Q: What does DFT-r2SCAN give for P4Pd2Sr3Zn2 in P-3m1?
A: The formation enthalpy is -1.0 eV per atom.

Q: What does DFT-r2SCAN give for Nb2S6Sr in P-31m?
A: The formation enthalpy is -1.3 eV per atom.

Q: What does HSEsol give for Bi2WO6 in Pca21?
A: The formation enthalpy is -1.7 eV per atom.
In the lab, it shows a formation enthalpy of -1441 kJ/mol (oxide-melt solution calorimetry).

Task: estimate the r²SCAN+U result for Li2NiO8W2 in P-1.
Answer: formation enthalpy -2.2 eV per atom

Q: What does DFT-HSE06 give for AuBrCa2O2 in R-3m (remark: doubtful: it includes the strain energy of another functional's geometry)?
A: The formation enthalpy is -2.1 eV per atom.

Q: What does DFT-r2SCAN give for AgPuS4Ti in Imma?
A: The formation enthalpy is -1.4 eV per atom.

Task: estimate the DFT-r2SCAN result for MgSi16Zr15 in Cm.
Answer: formation enthalpy -0.9 eV per atom

Q: What does DFT-r2SCAN give for AlPt15Sn4 in P4/mmm?
A: The formation enthalpy is -0.5 eV per atom.